First-principles data

We ran DFT (r2SCAN) on NaMgZr2F11 [#8] and found that its calculated energy gap is 7.02 eV.
When VCl3 (R-3) is measured, the band gap is 2.08 eV (film, 1 layer, 4.3 K, scanning tunnelling spectroscopy). We ran r2SCAN+U+rVV10 on VCl3 [Fddd] and found that its calculated minimum direct band gap is 1.28 eV.
When LaAg2GaS4 [#121] is calculated with hybrid DFT (HSE06), the ΔE_f is -1.05 eV per atom.
We ran DFT (r2SCAN) on BeMoO4 [#216] and found that its elastic Debye temperature θ_D is 431.3 K.
When PbTiO3 (P4mm) at ambient pressure is measured, the Young's modulus is 81 GPa (298 K), the C12 is 101 GPa (Brillouin scattering) and the C33 is 105 GPa (single crystal, Brillouin scattering). When PbTiO3 (tetragonal, P4mm) at ambient pressure is measured, the C11 is 237 GPa and the C13 is 70 GPa. We ran PET-OMAD-S (machine-learned potential) on tetragonal perovskite PbTiO3 (at 20 GPa) and found that its Hill shear modulus is 109.7 GPa, its VRH-averaged elastic modulus E is 287.6 GPa, its C11 is 442.9 GPa, its C12 is 177.3 GPa, its C13 is 179.9 GPa and its C33 is 342.7 GPa.
We ran hybrid DFT (HSE06) on ThTi2O6 [#12] and found that its calculated energy gap is 4.68 eV.
When MgZnO2 [#156] (uniaxial strain ε = +3% along [0001]) is calculated with DFT (PBEsol), the a-axis lattice constant is 3.238 angstrom, the cell parameter along the c axis is 5.284 angstrom, the D_calc is 4.212 g/cm^3, the average nearest-neighbor distance ⟨d_NN⟩ is 1.978 angstrom, the distance from oxygen to the closest atom in its first coordination shell is 1.968 angstrom and the largest O–ligand distance in the first coordination shell is 2.000 angstrom.
We ran DFT (r2SCAN) on LaPdGeSi2 [#107] and found that its ΔE_f is -0.70 eV per atom.
When Ag11Sb [#12] is calculated with DFT (r2SCAN), the net magnetization is 0.00 Bohr magnetons per atom.
When a 2D sheet of TaSSe (bilayer, 0° twist, Se at the hollow site) is calculated with DFT (LDA), the electronic density of states near the Fermi level (within about 0.2 eV) is 0.803 states/eV per atom.
We ran PBEsol+DMFT at 600 K with a fixed double counting on Co2NiAl2 [#139] (double counting: fixed, kelvin: 600) and found that its share of the density of states projected onto magnetic ions at the poorer gap edge in dynamical mean-field theory (0 if there is no gap or a wide band sets it) is 0.0 %.
As measured, In0.5Ga0.5N (alloy, wurtzite, P63mc) has a band gap of 1.75 eV (film, 295 K, optical absorption). When InGaN2 [#166] is calculated with optB88-vdW, the calculated energy gap is 0.42 eV.